Calculated properties

| Compound | Symmetry | experiment | Functional | Lattice vibrational entropy at 50 K [J/(mol K)] | Lattice vibrational entropy at 100 K [J/(mol K)] | Lattice vibrational entropy at 200 K [J/(mol K)] | Lattice vibrational entropy at 298 K [J/(mol K)] | Lattice vibrational entropy at 600 K [J/(mol K)] | Lattice vibrational entropy at 1000 K [J/(mol K)] |
|---|---|---|---|---|---|---|---|---|---|
| monoclinic Cu2IrO5 | C2/c | - | r2SCAN | 8.8 | 34.4 | 96.8 | 152.0 | 272.0 | 369.6 |
| orthorhombic BPrS3 | Pna21 | - | r2SCAN | 13.5 | 42.5 | 94.0 | 132.0 | 209.5 | 270.5 |
| rutile-type F2Ni | - | standard entropy = 17.59 cal/(mol K) (298 K) | r2SCAN+U | 3.0 | 14.1 | 41.4 | 64.5 | 111.9 | 148.8 |
| Ti3Se | Cmcm | - | r2SCAN | 5.2 | 26.4 | 73.2 | 107.6 | 174.0 | 224.4 |
| tetragonal AsMnRb | P4/nmm | - | r2SCAN+rVV10 | 16.2 | 46.5 | 90.6 | 118.8 | 170.1 | 207.9 |
| CaCuMg30O32 | P4/mmm | - | r2SCAN | 13 | 96 | 486 | 896 | 1850 | 2624 |
| BaRuIrO6 | P312 | - | r2SCAN | 21.6 | 59.4 | 131.4 | 192.6 | 327.6 | 437.4 |
| monoclinic Mn2NbO7P | Cm | - | r2SCAN+U | 15 | 57 | 143 | 214 | 371 | 502 |
| Al2TeS2 | I41md | - | r2SCAN+rVV10 | 18.5 | 47.5 | 99.5 | 139.5 | 220.0 | 282.0 |
| monoclinic Al(OH)2Cl·2H2O | C2/c | - | r2SCAN+rVV10 | 13 | 42 | 102 | 158 | 290 | 407 |
| rhombohedral F6NiRu | R-3 | - | r2SCAN+U | 11.2 | 44.8 | 117.6 | 177.6 | 301.6 | 400.0 |
| rhombohedral Al2MgS4 | R-3m | - | r2SCAN+rVV10 | 9.1 | 38.5 | 106.4 | 161.0 | 273.0 | 359.8 |
| rocksalt GaTe | - | GaTe (C2/m): standard entropy = 81.3 J/(mol K) (298.15 K, adiabatic calorimetry) | r2SCAN | 16.6 | 42.2 | 74.2 | 93.6 | 128.2 | 153.6 |
| monoclinic Al2Cl8Mg | C2/c | - | r2SCAN+rVV10 | 50 | 132 | 261 | 353 | 532 | 670 |
| Mg3MoN3 | Cmcm | - | r2SCAN | 4.2 | 21.7 | 74.2 | 121.8 | 226.8 | 312.2 |
| tetragonal Ta | P42/mnm | Ta (Im-3m): standard entropy = 41.5 J/(mol K) (298 K) | r2SCAN | 4.7 | 14.8 | 29.5 | 39.0 | 56.1 | 68.7 |
| rhombohedral AlFeLa2O6 | R-3 | - | r2SCAN+U | 14 | 51 | 133 | 204 | 356 | 478 |
| α-N4Si3 | - | N4Si3 (phase not stated): standard entropy = 64.2 J/(mol K) (298.15 K) | r2SCAN | 0.7 | 6.3 | 30.8 | 60.2 | 143.5 | 221.9 |
| monoclinic B3H4NO5 | C2/c | - | r2SCAN | 4 | 21 | 68 | 113 | 238 | 361 |
| KLaSiSe4 | P21 | - | r2SCAN+rVV10 | 44.8 | 112.7 | 208.6 | 271.6 | 389.2 | 477.4 |
| monoclinic AlCaN3Si | P21 | - | r2SCAN | 2.4 | 12.6 | 45.0 | 77.4 | 157.8 | 228.0 |
| 14H-CSi | P3m1 | CSi (alpha, P63mc): standard entropy = 16.49 J/(mol K) (298 K) | r2SCAN | 0.2 | 1.4 | 7.8 | 16.2 | 40.4 | 63.2 |
| monoclinic O6Si2Ti | C2/c | - | r2SCAN | 4.5 | 23.4 | 73.8 | 122.4 | 240.3 | 344.7 |
| perovskite-type CdGeO3 | - | - | r2SCAN | 5.5 | 23.0 | 63.5 | 98.5 | 174.0 | 235.0 |